[r2SCAN+rVV10, at 300 K with vibrations] In2Ba3O6 (space group I4/mmm): volume at 300 K with vibrations by r2SCAN = 17.40 Å³ per atom; vs lab value: volume 17.33 Å³/atom (diffraction)